First-principles data

1. Ba3LaRhO6 in R-3c: DFT (r2SCAN) cell volume per atom 16.8 A^3/atom
2. Fe2(SeO3)3 in P1: r2SCAN+U+rVV10 cell volume per atom 14.1 A^3/atom [measured: Fe2(SeO3)3 (P63/m): volume 14.04 Å³/atom (293 K, diffraction)]
3. Ca2 O6 Pu1 in Pnnm: DFT (r2SCAN) cell volume per atom 16.2 A^3/atom
4. Al1 Be2 N1 O2 in P6_3mc: DFT (r2SCAN) cell volume per atom 8.3 A^3/atom
5. C1 Ge6 Si3 in R3m, -1% [0001] uniaxial strain: PET-OMat-S (machine-learned potential) cell volume per atom 20.2 A^3/atom
6. Cs1 Te2 U1 in P6_3/mmc: r2SCAN+rVV10 cell volume per atom 41.3 A^3/atom
7. Al2 In1 N3 in I-4m2, (001)-plane biaxial strain: +0.5%: DFT-PBEsol cell volume per atom 12.0 A^3/atom
8. P1 Pd3 Sr1 in Cm: DFT (r2SCAN) cell volume per atom 18.9 A^3/atom
9. Al4 Ga2 N5 P1 in P3m1, (11-20)-plane biaxial strain: +1.5%: r2SCAN+rVV10 cell volume per atom 12.2 A^3/atom
10. Br6 K2 La1 Rb1 in R3, (0001)-plane biaxial strain: +0.5%: WC cell volume per atom 40.2 A^3/atom
11. Al1 Na1 Se2 in I4/mcm: PET-OMAD-S (machine-learned potential) cell volume per atom 22.4 A^3/atom [measured: Al1 Na1 Se2 (C2/c): volume 24.88 Å³/atom (diffraction)]
12. Ag1 Ga1 Sr2 in P4/mmm: DFT-PBEsol cell volume per atom 28.2 A^3/atom